{"formula": "HfTi2B6", "sg": "P6/mmm", "xc": "r²SCAN", "atomic volume [Å3/atom]": 9.0}
{"formula": "MgInAlO4", "sg": "R3m", "xc": "PBE+D4+U", "electron effective mass [m_e]": 0.31}
{"formula": "Mo3Te3I", "sg": "R-3", "xc": "r²SCAN", "magnetic moment [μ_B/atom]": 0.00}
{"formula": "Rb2Na3CrO4", "sg": "Ibam", "xc": "PBE+U", "atomic volume [Å3/atom]": 19.1}
{"formula": "ScMgRh2", "sg": "Fm-3m", "xc": "r²SCAN", "ρ(300 K) [μΩ·cm]": 4.7}
{"formula": "Al3PAs2", "sg": "I-4m2", "xc": "PBEsol+D3", "atomic volume [Å3/atom]": 22.1}
{"formula": "ordered RuSe1.5S0.5", "sg": "R-3", "xc": "r2SCAN+rVV10", "atomic volume [Å3/atom]": 16.9}
{"formula": "Cs2PbSnF6", "sg": "Fm-3m", "xc": "r²SCAN", "atomic volume [Å3/atom]": 21.9}
{"formula": "TiNiGe2", "sg": "Pmn21", "case": "(110) facet, 9.8 Å film", "xc": "GGA-PBE", "density of states N(E) averaged over approximately EF ± 0.2 eV [states/eV per atom]": 0.655}
{"formula": "RbBiCo2O6", "sg": "R-3", "xc": "r²SCAN", "calculated Eg^dir [eV]": 1.95}
{"formula": "Ca4CoO5", "sg": "R-3m", "xc": "r²SCAN", "ρ_calc [g/cm3]": 3.90, "cohesive energy of the solid [eV per atom]": 5.48}
{"formula": "NiAs-type nickel bismuthide", "xc": "GGA-PBEsol", "Debye characteristic temperature from elastic data [K]": 242.0}
{"formula": "AlB2-type tantalum diboride", "sg": "P6/mmm", "case": "at 4 GPa", "xc": "GGA-PBEsol", "atomic volume [Å3/atom]": 8.9, "measured": "TaB2 (P6/mmm) at ambient pressure: volume 8.90 Å³/atom (diffraction)"}
{"formula": "K4HfMn2As4", "sg": "I-42m", "xc": "r2SCAN+rVV10", "heat of formation [eV per atom]": -0.71}
{"formula": "Ni3Cu3Sn2", "sg": "P-6m2", "xc": "AM05", "heat of formation [eV per atom]": -0.14}
{"formula": "Li2SrTl", "sg": "Fm-3m", "xc": "GGA-PBE", "atomic volume [Å3/atom]": 25.1}
{"formula": "Ca in a 8 nm thick Al1Ga18In17N36 layer", "xc": "HSE06 with charge correction, with the valence edge from PBE+U shifted to HSE06", "defect energy level relative to the valence band maximum [eV]": 0.5373}
{"formula": "NiCu2Hg", "sg": "P4/mmm", "xc": "PET-OMAD-S (machine-learned potential)", "G_Hill [GPa]": 50.67, "isotropic Young's modulus in the Voigt–Reuss–Hill (VRH) scheme [GPa]": 136.5, "elastic tensor component C11 [GPa]": 188.9, "elastic tensor component C12 [GPa]": 134.7, "elastic tensor component C13 [GPa]": 123.7, "elastic tensor component C33 [GPa]": 195.0}
{"formula": "LaV3O9", "sg": "P21/m", "xc": "r2SCAN, of the electrons alone, at long wavelengths", "refraction index": 2.073, "refractive index anisotropy (Δn)": 0.164}
{"formula": "NiMnF6", "sg": "R-3", "xc": "r2SCAN+U", "atomic volume [Å3/atom]": 11.5}
{"formula": "IrSn2", "sg": "Fm-3m", "xc": "r²SCAN", "shear modulus G [GPa]": 34, "elastic modulus [GPa]": 95}
{"formula": "MgHf2N3", "sg": "P-3m1", "xc": "GGA-PBEsol", "ρ(300 K) [μΩ·cm]": 38.2}
{"formula": "Ba2Mn2PdSb4", "sg": "P4mm", "xc": "r²SCAN", "ρ_calc [g/cm3]": 6.41, "cohesive energy of the solid [eV per atom]": 3.54, "DOS at the Fermi level [per eV per atom]": 0.351}
{"formula": "iridium monoboride", "sg": "P63/mmc", "xc": "r²SCAN", "atomic volume [Å3/atom]": 10.4}